First-principles data

At the DFT-HSE06 level, Am2C3N6 (space group C2/m) shows a calculated least direct gap of 2.28 eV.

At the DFT-HSE06 level, Cu2B2TeS3 (space group C2) shows a calculated least direct gap of 2.10 eV and a calculated band gap with spin-orbit coupling of 2.08 eV.

At the DFT-HSE06 level, cerium plutonium bromide (CePu2Br8) (space group Cm) shows a calculated least direct gap of 0.14 eV.

At the HSEsol level, magnesium tungsten oxide (Mg2WO5) (space group Cmcm) shows a calculated least direct gap of 4.38 eV, a density of 5.52 g/cm³ and an energy above competing phases of 68 meV/atom. As measured, Mg2WO5 (monoclinic) has a density of 5.6 g/cm³.

According to HSE06+D3, chalcopyrite LiInTe2 (space group I-42d) has a calculated least direct gap of 2.47 eV. In experiments on LiInTe2 (I-42d), the band gap is 1.46 eV (chalcopyrite).

According to DFT-HSE06, Li2SiF6 (space group P42/mnm) has a calculated least direct gap of 10.82 eV and a calculated band gap with spin-orbit coupling of 10.82 eV.

According to DFT-HSE06, Mn2Ba3Ge4O14 (space group C2) has a calculated least direct gap of 3.22 eV.

At the DFT-HSE06 level, calcium copper chromium telluride (CaCuCrTe3) (space group P21/m) shows a calculated least direct gap of 0.73 eV.

According to DFT-HSE06, zircon-type PaSiO4 has a calculated least direct gap of 2.73 eV.

At the r2SCAN+D4 level, ZnSeO3 (space group Pbca) shows a calculated least direct gap of 4.71 eV.

At the LC-ωPBE level, orthorhombic ScPrO3 (geometry optimized with r2SCAN) (remark: 4f levels left out) shows a calculated least direct gap of 11.64 eV. In the lab, it shows a band gap of 4.74 eV.

At the DFT-HSE06 level, Na4SrF6 (space group R-3c) shows a calculated least direct gap of 6.86 eV and a calculated band gap with spin-orbit coupling of 6.84 eV.

At the DFT-r2SCAN level, scandium vanadium oxide (ScVO4) (space group P21/c) shows a calculated least direct gap of 1.41 eV. Measurements on ScVO4 (I41/amd) find an optical gap of 3.49 eV (77 K, lowest band of the luminescence excitation spectrum).

At the DFT-HSE06 level, the Zr-Au-In compound ZrAuIn (space group F-43m) shows a calculated least direct gap of 0.88 eV.

According to r2SCAN+rVV10, SrAs2S4 (space group P1) has a calculated least direct gap of 1.66 eV.

According to DFT-HSE06, rubidium sulfide (Rb2S) (space group Pnma) has a calculated least direct gap of 3.11 eV and a calculated band gap with spin-orbit coupling of 3.11 eV.